CrB-type CaSi (Cmcm): calculated and measured properties

### Entropy at 300 K
| source | value | notes |
|---|---|---|
| experiment | 45.19 J/(mol K) | standard entropy, orthorhombic, 298.15 K |
| experiment | 45.2 J/(mol K) | standard entropy, orthorhombic, 298 K |
| PET-OMAD-S (machine-learned potential) | 55.7 J/(K mol CaSi) | calculated |
| DFT (PBEsol) | 56.14 J/(K mol CaSi) | calculated |

### Volume
| source | value | notes |
|---|---|---|
| experiment | 24.22 Å³/atom | diffraction |
| DFT-LDA | 22.25 Å³/atom | calculated |
| BLYP | 24.59 Å³/atom | calculated |
| DFT (PBEsol) | 23.07 Å³/atom | calculated |
| RPBE | 24.41 Å³/atom | calculated |
| HSE06 hybrid DFT | 23.74 Å³/atom | calculated |
| optB86b-vdW | 23.33 Å³/atom | calculated |
| DFT (PBE) | 23.77 Å³/atom | calculated |
| PBE+D3 | 23.14 Å³/atom | calculated |
| SevenNet-0 (machine-learned potential) | 23.71 Å³/atom | calculated |
| revTPSS | 23.52 Å³/atom | calculated |
| PBE+D3(BJ) | 22.78 Å³/atom | calculated |
| r2SCAN meta-GGA | 23.7 Å³/atom | calculated |
| BEEF-vdW | 23.83 Å³/atom | calculated |
| PET-OMat-S (machine-learned potential) | 23.79 Å³/atom | calculated |

### Formation energy
| source | value | notes |
|---|---|---|
| experiment | -99.21 kJ/mol, or -0.5141 eV/atom | formation enthalpy, powder, 298 K, Knudsen effusion mass spectrometry and microbalance |
| r2SCAN meta-GGA | -0.609 eV/atom | calculated |
| PET-OMAD-S (machine-learned potential) | -0.592 eV/atom | calculated |
| RPBE | -0.551 eV/atom | calculated |
| DFT (PBE) | -0.544 eV/atom | calculated |
| r²SCAN+rVV10 | -0.623 eV/atom | calculated |
| DFT (PBEsol) | -0.584 eV/atom | calculated |
| PBE+D3(BJ) | -0.591 eV/atom | calculated |
| PET-MAD-S 1.6 (machine-learned potential) | -0.612 eV/atom | calculated |
| WC | -0.637 eV/atom | calculated |
| PET-OMat-S (machine-learned potential) | -0.54 eV/atom | calculated |
| MACE-MPA-0 (machine-learned potential) | -0.549 eV/atom | calculated |

### Heat capacity at 300 K
| source | value | notes |
|---|---|---|
| experiment | 46.42 J/(mol K) | heat capacity, orthorhombic, 298.15 K |
| PET-OMAD-S (machine-learned potential) | 46.36 J/(K mol CaSi) | calculated |
| DFT (PBEsol) | 46.92 J/(K mol CaSi) | calculated |
| r2SCAN meta-GGA | 46.8 J/(K mol CaSi) | calculated |

### Melting point
| source | value | notes |
|---|---|---|
| experiment | 1597 K | handbook value |
| DFT (PBEsol) | 1504 K | calculated |
| r2SCAN meta-GGA | 1595 K | calculated |

### Density
| source | value | notes |
|---|---|---|
| experiment | 2.39 g/cm³ | - |
| DFT (PBEsol) | 2.453 g/cm³ | calculated |
| r2SCAN meta-GGA | 2.39 g/cm³ | calculated |
| DFT (PBE) | 2.377 g/cm³ | calculated |
| r²SCAN+rVV10 | 2.41 g/cm³ | calculated |

### Resistivity at 300 K
| source | value | notes |
|---|---|---|
| experiment | 282 μΩ cm | polycrystal, 273 K |
| experiment | 61.8 μΩ cm | CrB type, 300 K, four-point van der Pauw |
| DFT (PBEsol) | 32.11 μΩ cm | calculated |
| r2SCAN meta-GGA | 36.91 μΩ cm | calculated |